With r2SCAN meta-GGA, we obtain for KLaP$_{4}$O$_{12}$ in P2$_{1}$ (remark: signs depend on the cell's orientation) a Pockels coefficient (r32) of 1.14 pm/V, a Pockels coefficient (r43) of 0.98 pm/V, a Pockels coefficient (r12) of 0.25 pm/V, a Pockels coefficient (r22) of 0.24 pm/V, a Pockels coefficient (r41) of -0.08 pm/V and a Pockels coefficient (r63) of 0.03 pm/V.

Calculations on P42/n Zr3Si(110) on P63/mmc Mg(0001) with r²SCAN+rVV10 yield a work of separation of 2.19 J/m², a shortest distance across of 3.01 Å and a contact potential of -0.121 eV.

Calculations on ZnAl$_{2}$ in P$\bar{3}$m1 with r2SCAN meta-GGA yield an interband ε2 (0.5 eV) of 72, an interband ε2 (0.75 eV) of 60, an interband ε2 (1 eV) of 46, an interband ε2 (1.25 eV) of 37, an interband ε2 (1.5 eV) of 33 and an interband ε2 (2 eV) of 25.

Calculations on La$_{3}$YO$_{6}$ in Ia$\bar{3}$ with r2SCAN meta-GGA yield a highest phonon frequency of 551 cm-1, a highest longitudinal phonon frequency at gamma of 551 cm-1, a mean phonon frequency of 268 cm-1, a Debye temperature of the mean phonon frequency of 513 K, a widest phonon gap of 76 cm-1 and a zero point energy of 49.8 meV/atom.

Calculations on CaRh$_{2}$In$_{2}$ in P4/mbm with r2SCAN meta-GGA yield an interband ε2 (0.5 eV) of 31, an interband ε2 (0.75 eV) of 26, an interband ε2 (1 eV) of 23, an interband ε2 (1.25 eV) of 19, an interband ε2 (1.5 eV) of 17 and an interband ε2 (2 eV) of 14.

With r2SCAN meta-GGA, we obtain for AgO in Pm$\bar{3}$n a formation energy of -0.12 eV/atom. Experimentally, Ag2O2 (P21/c) has a formation enthalpy of -24.3 kJ/mol (single crystal, 298 K).

With r2SCAN meta-GGA, we obtain for Sc$_{2}$Ir$_{5}$GaSi$_{2}$ in P4/mbm a quadrupole coupling size (Ga) of 2.87 MHz, a highest NQR line (Ga) of 1.44 MHz and a field gradient Vzz (Si) of -1.76 ×10²¹ V/m².

With r2SCAN meta-GGA, we obtain for G-phase MnAl$_{12}$ (+1.5% biaxial strain in the (001) plane) a volume of 16.0 Å³/atom.

Calculations on electron transport in Zr(AsO$_{4}$)F in C2/m with r²SCAN with spin–orbit coupling yield a Seebeck coefficient at 900 K (doping 1e+18 per cm³) of -824 μV/K, a Seebeck coefficient at 900 K (doping 1e+19 per cm³) of -626 μV/K, a Seebeck coefficient at 900 K (doping 1e+20 per cm³) of -428 μV/K and a Seebeck coefficient at 900 K (doping 1e+21 per cm³) of -234 μV/K.

Calculations on SrCa₂YbSb₂O in No. 107 with r²SCAN+rVV10 yield a field gradient Vzz (Sr) of 1.89 ×10²¹ V/m², a field gradient's asymmetry (Sr) of 0.00, a quadrupole coupling size (Sr) of 14.0 MHz, a highest NQR line (Sr) of 2.33 MHz, a field gradient Vzz (Ca) of -4.16 ×10²¹ V/m² and a field gradient's asymmetry (Ca) of 0.19.

Calculations on chalcopyrite BeSiN$_{2}$ with r2SCAN meta-GGA yield a mean Bader charge (Be) of 1.73 e, a mean Bader charge (Si) of 3.17 e and a mean Bader charge (N) of -2.45 e.

Calculations on Cs$_{5}$Au$_{3}$F in I4/mcm with r2SCAN meta-GGA yield a resistivity times mean free path along worst axis of 77.3 ×10⁻¹⁶ Ω m².

Calculations on rocksalt AgF with optB88-vdW (remark: without LO-TO splitting) yield a highest zone-center phonon of 182 cm-1. In experiments on it, the zone-centre TO phonon is 5.1 THz (NaCl structure).

Calculations on In$_{2}$GaAlTe$_{4}$ in C2 with r²SCAN with spin–orbit coupling (remark: The undoped crystal's own electrons and holes change the coefficient by 10 μV/K or more up to 10¹⁹ per cm³ at 600 K and up to 10²⁰ at 900 K, and the second set's often at heavier doping and lower temperature too. Those values, of which some even have their sign reversed, hang on the gap, and on giving electrons and holes the same relaxation time. r2SCAN usually makes a gap too narrow. HSE06 gives these bands a gap of 0.70 eV) yield a undoped conductivity over relaxation time (third, 300 K) of 0.00023 ×10¹⁸ per Ω m s, a undoped conductivity over relaxation time (third, 600 K) of 0.073 ×10¹⁸ per Ω m s and a undoped conductivity over relaxation time (third, 900 K) of 0.60 ×10¹⁸ per Ω m s.

Calculations on LaY$_{2}$MgAu$_{4}$ in R$\bar{3}$m with r2SCAN meta-GGA yield a shear modulus of 20.2 GPa, a Young's modulus of 55.4 GPa, a Poisson ratio of 0.37, a density of 10.1 g/cm³, a hydrostatic bulk modulus of 69.1 GPa and a universal anisotropy index of 1.1.

Calculations on TeF$_{4}$ in C2/c with HSE06 hybrid DFT yield a calculated band gap of 5.53 eV.

Calculations on Zr$_{3}$GaO in Cmcm with r2SCAN meta-GGA yield a formation energy of -1.50 eV/atom.

With r2SCAN meta-GGA, we obtain for TlGd(SeO$_{4}$)$_{2}$ in P$\bar{3}$m1 an energy above hull of 3 meV/atom, a cohesive energy of 4.28 eV/atom, a density of 4.79 g/cm³ and a formation energy with spin-orbit coupling of -1.435 eV/atom.

With HSE06 hybrid DFT, we obtain for Fe$_{4}$ZnGaN$_{2}$ in P$\bar{6}$m2 (remark: doubtful: the cell isn't fully relaxed) a density of states within about 0.2 eV of the Fermi level of 0.257 states/eV per atom, a spin polarisation near the Fermi level of -1.01 % and a largest spin moment on one atom of 3.465 μB.

With HSE06 hybrid DFT, we obtain for MgPtPd$_{2}$ in P4/mmm (remark: without LO-TO splitting) a highest zone-center phonon of 255 cm-1.

Calculations on Ca$_{2}$YAgTe$_{4}$ in P2/m with r²SCAN+rVV10 yield a mean Bader basin volume (Ag) of 21.4 Å³, a mean Bader basin volume (Ca) of 14.7 Å³, a mean Bader basin volume (Y) of 16.5 Å³ and a mean Bader basin volume (Te) of 43.9 Å³.

With r2SCAN meta-GGA, we obtain for Mg16WAl12 in R3m a plasma frequency of 2.49 eV, a rms Fermi velocity of 3.52 ×10⁵ m/s, a resistivity times mean free path of 31.7 ×10⁻¹⁶ Ω m², a lowest plasma frequency of 2.43 eV, a highest plasma frequency of 2.52 eV and a resistivity times mean free path along best axis of 30.6 ×10⁻¹⁶ Ω m².

With r²SCAN+rVV10, we obtain for a random substitutional alloy of Mo$_{0.897}$W$_{0.103}$S$_{2}$ in R3m a mean nearest neighbour distances (Mo–S) of 2.40 Å and a mean nearest neighbour distances (W–S) of 2.40 Å.

With rVV10, we obtain for SnTiS2Se2 in P3m1 (at 8 GPa) a volume of 20.3 Å³/atom.

With r2SCAN meta-GGA, we obtain for Pd$_{7}$As$_{2}$Te in I4/mmm a resistivity times mean free path along worst axis of 68.9 ×10⁻¹⁶ Ω m².

Calculations on the (001) surface of Ba2GdNbO6 in I4/m (ending in O over 2 Ba and, on the other side, ending in GdNbO4 over O) with r2SCAN meta-GGA yield a mean surface energy of 1.03 J/m², a filled surface states above valence top of 0.56 eV and a mean tensile surface stress averaged over directions of 1.4 N/m.

Calculations on Mn$_{3}$PdF$_{8}$ in Cmmm with r²SCAN+U yield a volume of 13.4 Å³/atom.

Calculations on CaAu2As2 in I4/mmm with MACE-MPA-0 (machine-learned potential) (remark: doubtful: it relaxed to a cell whose proportions differ from the given one's by over 8%) yield a formation energy of -0.42 eV/atom.

Calculations on Na$_{2}$TiN$_{2}$ in P$\bar{3}$m1 with r²SCAN+SOC yield a formation energy of -0.74 eV/atom.

With r2SCAN meta-GGA, we obtain for alpha-Cu$_{3}$V$_{2}$O$_{8}$ in P$\bar{1}$ a bulk modulus of 66 GPa. Experimentally, Cu3V2O8 (P-1) has a bulk modulus of 52 GPa (high-pressure synchrotron X-ray diffraction).

With HSE06 hybrid DFT, we obtain for the (101) surface of Rb3Mn2Cl7 in I4/mmm (ending in half a plane of Rb over Cl, Rb and Cl, from the bulk band edges) a surface ionization energy of 6.55 eV.

Calculations on Ga$_{2}$AlNP$_{2}$ in I$\bar{4}$m2 (-3% uniaxial strain along [001]) with revPBE0 yield a calculated band gap of 2.50 eV.